chernovite-(Y) (YAsO4), at the r2SCAN geometry / DD-r2SCANH with spin-orbit coupling / calculated band gap 7.78 eV
KVBrCl5 (No. 44) / r2SCANh / calculated band gap 1.21 eV
MnOs6Al5 (No. 65), lattice parameters set to MnFe6Al5 values / PBEsol+DMFT / calculated band gap 0.00 eV
Li2BaCaP2 (P-3m1) / HSE06 / calculated band gap 1.37 eV
La2Cu4SnGe3 (No. 115) / HSE06 / calculated band gap 0.00 eV
TlIBr2 (No. 166) / r2SCAN+rVV10 / calculated band gap 1.66 eV
K3Na3CdCl8 (No. 166) / HSE06 / calculated band gap 5.57 eV
Sr2Ni2As2N (No. 12) / HISS / calculated band gap 0.00 eV
C7H8FNO2S (No. 14) / HSE06 / calculated band gap 4.84 eV
Ge5C3 (No. 121), lattice parameters set to Si5C3 values / HSE06 / calculated band gap 0.93 eV
Hg2STe (No. 115), +3% biaxial strain parallel to (001), zero out-of-plane strain / SOGGA11-X / calculated band gap 1.27 eV
Y4Ga2O9 (No. 14) / HSE06 / calculated band gap 5.33 eV
CBrN (No. 59), lattice parameters set to CClN values / HISS / calculated band gap 6.56 eV
C6H8S4 (No. 1), at 4 GPa / HSE06+D3(BJ) / calculated band gap 2.89 eV
Cs3YTh2Se6 (No. 12) / r2SCAN+rVV10 / calculated band gap 0.00 eV
Ba4YPt3O12 (No. 12) / HSE06 / calculated band gap 0.00 eV
KYbSe2 (No. 194) / PBE0 (remark: 4f levels left out) / calculated band gap 3.57 eV
B1 NbC / vdW-DF2 / calculated band gap 0.00 eV; vs observed: band gap 0 eV (NaCl type, a metal, no gap)
In3Ga3SSe5 (No. 8), under biaxial strain of +1.5% in the (001) plane / HSE06+D3(BJ) / calculated band gap 1.48 eV
Y(HF)(BF4)2F (No. 11) / HSE06 / calculated band gap 10.26 eV
LiLaAg15Ga8Al7Se32 (No. 3) / HSEsol / calculated band gap 1.87 eV
Mg4IrRh3 (R-3m) / optB88-vdW / calculated band gap 0.00 eV
CuAlSeS (No. 9) / r2SCAN+rVV10 / calculated band gap 1.90 eV
gamma-InSe (No. 160), at 6 GPa / HSE06+D3(BJ) / calculated band gap 1.43 eV; vs observed: InSe (γ, R3m) at ambient pressure: band gap 1.25 eV (single crystal, 298 K, PL peak energy, exfoliated multilayer flake about 20 nm thick, photoluminescence)
HfSnPtS6 (No. 156) / LDA / calculated band gap 0.62 eV
Ni2PtSn4 (No. 166) / r²SCAN / calculated band gap 0.00 eV
Bi4O4I3Cl (No. 38) / HSE06 / calculated band gap 2.33 eV; vs observed: Bi4O4I3Cl (alloy, P4/nmm): band gap 1.81 eV (optical absorption edge)
MgPb3TeS2Se (P1) / HSE06 / calculated band gap 1.13 eV
Fr2NaAmI6 (No. 225) / HSE06 / calculated band gap 1.70 eV
C10H8Br2F2N2Pt (No. 2), at 0.5 GPa / optPBE-vdW / calculated band gap 2.03 eV
Eu2MgZnAl6 (No. 21), under biaxial strain of -1.5% in the (100) plane / HISS / calculated band gap 0.00 eV
Ba2ZnMoO6 (Fm-3m) / HSE12s / calculated band gap 3.96 eV